First-principles data

1. Na2MnPuSe4 [P2/m]: HSE06 theoretical minimum vertical gap between the valence and conduction bands 0.39 eV
2. Ba$_2$PdGa$_3$Ge$_4$ [P$\bar{4}$m2]: r²SCAN mean Bader atomic volume of barium 25.6 Å3, mean Bader atomic volume of palladium 22.1 Å3, mean Bader atomic volume of gallium 19.1 Å3, mean Bader atomic volume of germanium 23.0 Å3
3. GaAlBr4 [Pnna]: r2SCAN+rVV10 Bader partial charge averaged over Ga sites 0.71 e, Bader partial charge averaged over Al sites 2.36 e, Bader partial charge averaged over Br sites -0.77 e
4. CaAl$_2$SiO$_6$ [P2$_1$/c]: r²SCAN energy above the hull (EAH) 56 meV/atom, energy of cohesion 6.35 eV atom⁻¹, theoretical density 3.42 g/cm3; vs lab value: CaAl2SiO6 (diopside type, C2/c): density 3.435 g/cm³ (298 K, X-ray)
5. Mg$_2$ZnTe$_3$ [Cmc2$_1$]: G₀W₀@r2SCAN theoretical E$_g$,dir − E$_g$ (G0W0, no excitonic effects) 0.00 eV
6. ScPd$_5$Au$_2$ [Pbam]: r²SCAN Im ε$_{inter}$ at ħω = 0.5 eV 59, Im ε$_{inter}$ at ħω = 0.75 eV 50, Im ε$_{inter}$ at ħω = 1 eV 48, Im ε$_{inter}$ at ħω = 1.25 eV 41, Im ε$_{inter}$ at ħω = 1.5 eV 32, Im ε$_{inter}$ at ħω = 2 eV 21
7. kesterite Ag$_2$ZnSiS$_4$: PET-MAD-S 1.6 (machine-learned potential) minimum optical phonon frequency ω$_{min}$ at the Γ point (imaginary modes negative) 27.96 1/cm
8. InAlSb2 [R3m], Sb on Al's site: r2SCAN+rVV10 with HSE06 band edges zero-phonon line (ZPL) for electron capture at q = +1 0.66 eV, reorganisation energy λ for electron capture by a centre of charge +1 0.14 eV, mean phonon energy E$_{ph}$ for capture of an electron by the +1 charge state 21 meV, lower limit of the Huang-Rhys parameter for electron capture at q = +1 6.5, classical energy barrier to non-radiative electron capture by the defect in charge state +1 0.51 eV, PL peak position for radiative electron capture by the +1 charge state 0.53 eV
9. L10 CoPt [P4/mmm], -2.25% equibiaxial strain in (001): PBEsol+SOC theoretical bandgap 0.00 eV; vs lab value: unstrained CoPt (phase not stated): band gap 0 eV (metallic, no gap)
10. RuFeP$_4$ [P2/m]: rMS-RPBEl ΔH$_f$ -0.54 eV atom⁻¹
11. InPS$_4$ [I$\bar{4}$]: SCAN cell volume per atom 24.6 Å3/atom; vs lab value: volume 23.87 Å³/atom (diffraction)
12. Hf$_3$MoN$_4$ [Pmm2]: PET-OMAD-S (machine-learned potential) K$_0$ 264 GPa
13. Ni (001)/Ti-terminated tetragonal perovskite-type PbTiO$_3$ (100) interface: r2SCAN+rVV10 interface spacing 1.85 Å
14. Pd$_8$Ge [I4/mmm]: r²SCAN modulus of rigidity (G) 30 GPa, elastic modulus 85 GPa
15. ordered Rb$_{0.75}$Li$_{0.25}$Br [R$\bar{3}$c]: HSE06 theoretical bandgap 5.32 eV
16. YMnW$_2$O$_8$ [P$\bar{1}$]: r2SCAN+U Bader partial charge averaged over Y sites 2.30 e, Bader partial charge averaged over Mn sites 1.60 e, Bader partial charge averaged over W sites 3.00 e, Bader partial charge averaged over O sites -1.24 e
17. D022 tantalum trialuminide [I4/mmm]: r2SCAN + spin-orbit coupling (remark: The undoped crystal's own electrons and holes change the coefficient by 10 μV/K or more up to 10²¹ per cm³ at 300 K, up to 10²¹ at 600 K and up to 10²¹ at 900 K, and the second set's often at heavier doping and lower temperature too. Those values, of which some even have their sign reversed, hang on the overlap, and on giving electrons and holes the same relaxation time. HSE06 gives these bands no gap) intrinsic Seebeck coefficient at 300 K with DOS scattering -73 μV K⁻¹, intrinsic Seebeck coefficient at 600 K with DOS scattering -76 μV K⁻¹, intrinsic Seebeck coefficient at 900 K with DOS scattering -67 μV K⁻¹
18. Rb3CeBi2S6 [C2/m]: HSE06 theoretical minimum vertical gap between the valence and conduction bands 2.92 eV
19. Mg$_2$Rh$_2$P [P4/mbm]: r²SCAN V$_{zz}$(Mg) 1.93 ×10²¹ V/m², asymmetry parameter of the electric field gradient at Mg 0.18, magnitude of the Mg quadrupole coupling constant 9.28 MHz, highest-frequency Mg NQR line 2.77 MHz, V$_{zz}$(Rh) 5.62 ×10²¹ V/m², asymmetry parameter of the electric field gradient at Rh 0.47
20. Ba$_5$Ge$_2$N$_6$ [C2/c]: r²SCAN V$_{zz}$(Ge) 7.97 ×10²¹ V/m², asymmetry parameter of the electric field gradient at Ge 0.67, magnitude of the Ge quadrupole coupling constant 37.8 MHz, highest-frequency Ge NQR line 6.06 MHz
21. KNa$_2$TaO$_4$ [I$\bar{4}$2m]: r²SCAN energy above the hull (EAH) 39 meV/atom, energy of cohesion 5.25 eV atom⁻¹, theoretical density 4.28 g/cm3, formation energy per atom including spin-orbit coupling -2.460 eV atom⁻¹
22. ScV(PO4)2 [C2/m]: r2SCAN+U theoretical minimum vertical gap between the valence and conduction bands 1.74 eV
23. MoPd$_4$Pt$_5$ [P4/mmm]: r²SCAN plasma energy 5.97 eV, rms Fermi velocity ⟨v_F²⟩^(1/2) 3.95 ×10⁵ m/s, product of electrical resistivity ρ and carrier mean free path λ 6.44 ×10⁻¹⁶ Ω m², minimum plasma frequency 3.68 eV, maximum plasma frequency 6.84 eV, resistivity × MFP along the best axis 4.83 ×10⁻¹⁶ Ω m²
24. MgTaF$_6$ [P$\bar{1}$]: r²SCAN average on-site plus induced spin moment μ$_s$ per Ta 1 Bohr magnetons